Computed values

DFT (PBEsol) gives a neutral missing copper atom (site 1 of 4) in Cu8Pt2Rh (space group C2/m, monoclinic) (33-atom cell) an electronic DOS in a window of about ±0.4 eV centered on the Fermi energy of 0.615 states/eV per atom. DFT (r2SCAN) gives Ag4SO4Te (space group P213, cubic) a theoretical energy band gap of 1.26 eV. DFT (r2SCAN) gives AlGa2Pd4Sr (space group R-3m, rhombohedral) an average Bader charge of Sr of 1.39 e, an average Bader charge of Pd of -1.01 e, an average Bader charge of Ga of 0.36 e and an average Bader charge of Al of 1.94 e. DFT (r2SCAN) predicts that In3Pd2Ir (space group Cmmm, orthorhombic) has a worst-axis resistivity scaling figure of merit ρ0 × λ of 15.9 ×10⁻¹⁶ Ω m². hybrid DFT (HSE06) predicts that CrLiRb2I6 (space group C2/m, monoclinic) has a theoretical energy band gap of 2.03 eV. DFT (r2SCAN) predicts that CaPtGaSn (space group Cmc21) has an EFG Vzz (Ca) of 2.48 ×10²¹ V/m², an asymmetry parameter η of the Ca EFG tensor of 0.97, a magnitude of the Ca quadrupole coupling constant of 2.45 MHz, a Ca NQR frequency ν_NQR (highest line) of 0.472 MHz, an EFG Vzz (Ga) of 7.52 ×10²¹ V/m² and an asymmetry parameter η of the Ga EFG tensor of 0.00. r2SCAN+rVV10 with HSE06 band edges gives cubic SrS(100) with a hexagonal Ho(0001) overlayer (remark: this method failed a lab check: a barrier's change between two metals on one substrate; 4f levels left out) a Schottky barrier Φn of 0.373 eV and a Schottky barrier Φp of 3.04 eV. DFT (r2SCAN) gives ZnPtNb (space group Immm, orthorhombic) a Pt–Zn nearest-neighbor distance of 2.56 Å, a nearest-neighbour Zn–Zn distance of 2.56 Å and a nearest-neighbour Nb–Nb distance of 2.61 Å. DFT (r2SCAN) gives LaAsP4 (space group P21/m) a B/G ratio of 1.97, a longitudinal sound velocity of 4.96 km s⁻¹, a transverse elastic wave velocity vt of 2.73 km s⁻¹, a mean sound velocity vm of 3.04 km s⁻¹, a ΘD of 318 K and a κph,min of 0.71 W/m-K. HSE06 + SOC gives CB electrons in ordered Ba0.5Sr1.5Ge (space group Pmc21, orthorhombic) a maximum S²σ/τ at 600 K of 15 ×10¹⁰ W/(m K² s) and a maximum S²σ/τ at 900 K of 24 ×10¹⁰ W/(m K² s). DFT (r2SCAN) gives Zr3Ga on amorphous Al2O3 (remark: a learned potential made the glass) a vacuum work function of the electrode cleaved from the insulator of 3.470 eV and a work of adhesion Wad for rigid separation of 2.678 J/m^2. r2SCAN+rVV10 predicts that amorphous Ge13As47Se40 (remark: a learned potential made the glass; its conductivities tend to be high) has a Cahill-Pohl minimum thermal conductivity at 300 K of 0.30 W/m-K, a Cahill minimum lattice thermal conductivity κ_min at high temperature of 0.30 W/m-K, a P-wave velocity VP of 2.42 km s⁻¹ and a transverse elastic wave velocity of 1.31 km s⁻¹. HSE06 + SOC gives p-type carriers in AsS2 (space group P-1, triclinic) a maximum S²σ/τ at 300 K of 25 ×10¹⁰ W/(m K² s), a maximum S²σ/τ at 600 K of 52 ×10¹⁰ W/(m K² s) and a maximum S²σ/τ at 900 K of 70 ×10¹⁰ W/(m K² s). DFT (r2SCAN) gives Bi2Sr2O5 (space group P21/m, monoclinic) a Bi–O nearest-neighbor distance of 2.04 Å and a Sr–O nearest-neighbor distance of 2.51 Å. DFT (r2SCAN) predicts that InZn2Ca2 (space group Cmmm, orthorhombic) has a width of the photon-energy range with hyperbolic dispersion of 0.00 eV and an avg. Im ε_inter for λ from 800 to 2500 nm of 33. hybrid DFT (HSE06) predicts that an oxygen atom occupying a selenium lattice site in 2H-tungsten(IV) selenide (remark: shallow levels aren't counted) has an only thermodynamically stable charge state of 0 e. r2SCAN+rVV10 gives YTbRb2S4 (space group P2/m, monoclinic) a m*_DOS (electrons) of 1.3 m0, an effective density of states for electrons at T = 300 K of 3.5e+19 cm⁻³, a splitting between the lowest and second-lowest conduction bands of 0.00 eV, a hole effective mass mp* of 0.90 m0, a mh* (DOS) of 1.8 m0 and a 300 K effective density of valence-band states NV of 6e+19 cm⁻³. DFT (r2SCAN) gives AlZn2Pd4Ca (space group R-3m, rhombohedral) a formation energy of -0.67 eV per atom. MS-B86bl gives Pd2PtFe (space group P3m1, trigonal) (spins up-up-down-down) a magnetization M of 0.00 μB/atom. HSE06 + SOC predicts that Pt2CsSe3 (space group R-3m, rhombohedral) has an intrinsic a-axis conductivity per unit relaxation time (σa/τ) at T = 900 K of 0.0012 ×10¹⁸ per Ω m s and a conductivity-to-relaxation-time ratio (undoped, c direction, 900 K) of 0.00038 ×10¹⁸ per Ω m s. r2SCAN shifted to the HSE06 gap predicts that YCaSe2F (space group P4/nmm, tetragonal) has a theoretical offset of the absorption onset above the band gap of 0.18 eV, an energy at which direct absorption first reaches 10 per micrometre of 3.30 eV, an absorption coefficient at 589 nm from direct transitions of 0.80 per μm and a photovoltaic efficiency limit of a 0.5 μm film from direct optical transitions of 7.2 %. N12-SX predicts that ordered Mg0.25Zn0.75O (space group R-3m, rhombohedral) (at 2 GPa) has a theoretical Eg (direct) of 3.495 eV. As measured, Mg0.25Zn0.75O (alloy, P63mc) has a band gap of 3.83 eV (film, optical absorption). r2SCAN + SOC predicts that holes in SrS2O7 (space group P-1) (remark: The holes are so heavy that they may hop rather than move in bands, which the calculation assumes) has a thermoelectric power at 900 K and a carrier density of 1e+18 cm⁻³ of 852 uV/K, a thermoelectric power at 900 K and a carrier density of 1e+19 cm⁻³ of 653 uV/K, a thermoelectric power at 900 K and a carrier density of 1e+20 cm⁻³ of 454 uV/K and a thermoelectric power at 900 K and a carrier density of 1e+21 cm⁻³ of 254 uV/K. DFT (r2SCAN) gives Si2H12B2N2 (space group P21/c) a CBM effective mass of 0.91 m0.